DFT results

NiPt3Al in Cmcm was studied in DFT-r2SCAN, where its volume per atom equals 13.9 Å^3/atom. SrPb5Si2Cl4 in C2/m was studied in DFT-HSE06, where its volume per atom equals 32.2 Å^3/atom. Within r2SCAN+SOC, LuSc3B8 in P6/mmm is found to have a volume per atom of 10.3 Å^3/atom. Within DFT-r2SCAN, ordered K0.5Na1.5PaS3 in C2/m is found to have a volume per atom of 25.0 Å^3/atom. InGaAlAs3 in P3m1 was studied in PET-OMat-S (machine-learned potential), where its volume per atom equals 25.6 Å^3/atom. Within PET-MAD-S 1.6 (machine-learned potential), RuGe2 in I4/mcm is found to have a volume per atom of 15.4 Å^3/atom. Within DFT-PBEsol, ScBiS3 in P-1 is found to have a volume per atom of 24.1 Å^3/atom. Within LAK, Ge5Si2C in P3m1 is found to have a volume per atom of 20.3 Å^3/atom. NaLiCe2S4 in Imma was studied in DFT-r2SCAN, where its volume per atom equals 24.1 Å^3/atom. Within DFT-r2SCAN, ordered Ba0.75Sr0.2Ca0.05 in P4/mmm is found to have a volume per atom of 61.8 Å^3/atom. SrCuH4 in I4/mcm was studied in DFT-PBEsol, where its volume per atom equals 11.6 Å^3/atom. Within r2SCAN+rVV10, HgBeTe2 in P-42c is found to have a volume per atom of 27.9 Å^3/atom. ordered LaPt2Ga0.5Al0.5 in P-3m1 was studied in DFT-r2SCAN, where its volume per atom equals 20.8 Å^3/atom. ZrAlC2 in P4/mmm was studied in revTPSS, where its volume per atom equals 11.7 Å^3/atom. Within DFT-r2SCAN, Nb3B3C in Cmcm is found to have a volume per atom of 10.5 Å^3/atom. In experiments on it, the volume is 10.47 Å³/atom (diffraction). Cd5Zn2STe6 in Cm was studied in PET-OMat-S+D3(BJ) (machine-learned potential), where its volume per atom equals 31.2 Å^3/atom. Within DFT-r2SCAN, ScZr4In in Cmmm is found to have a volume per atom of 23.0 Å^3/atom. W2CoPt in Pmm2 was studied in BEEF-vdW, where its volume per atom equals 14.6 Å^3/atom. Within r2SCAN+rVV10, ordered PbZr0.8Ti0.2O3 in Cm is found to have a volume per atom of 14.2 Å^3/atom. CmSi62P in R3m was studied in DFT-r2SCAN, where its volume per atom equals 20.5 Å^3/atom. ZrPbTe in P4/nmm was studied in DFT-PBEsol, where its volume per atom equals 25.0 Å^3/atom. Within DFT-r2SCAN, Y3CoSi2 in Pnma is found to have a volume per atom of 21.9 Å^3/atom. AgCo7 in P4/mmm was studied in DFT-r2SCAN, where its volume per atom equals 11.7 Å^3/atom. Ga2Sc3N5 in C2/m was studied in DFT-HSE06, where its volume per atom equals 10.7 Å^3/atom. Within DFT-r2SCAN, skutterudite iridium triantimonide (biaxially strained by -1.6% in the (111) plane) is found to have a volume per atom of 24.8 Å^3/atom. Measurements on unstrained IrSb3 (Im-3) find a volume of 24.76 Å³/atom (diffraction). Li12Ca2La2Te3 in R-3m was studied in DFT-r2SCAN, where its volume per atom equals 25.5 Å^3/atom. Na2NpSbTe4 in P2/m was studied in r2SCAN+rVV10, where its volume per atom equals 32.0 Å^3/atom. Hf3SnO8 in P-4m2 was studied in DFT-PBEsol, where its volume per atom equals 11.1 Å^3/atom. Within rVV10, C25H23NSe in C2 is found to have a volume per atom of 9.4 Å^3/atom. Hf12O23 in P1 (no spin) was studied in DFT-r2SCAN, where its volume per atom equals 11.8 Å^3/atom. Within DFT-r2SCAN, Sc3PdPt2 in P4/mmm is found to have a volume per atom of 17.8 Å^3/atom. Within DFT-r2SCAN, PdPtAgGa in I4/mmm (biaxially strained by +2% in the (001) plane) is found to have a volume per atom of 15.5 Å^3/atom.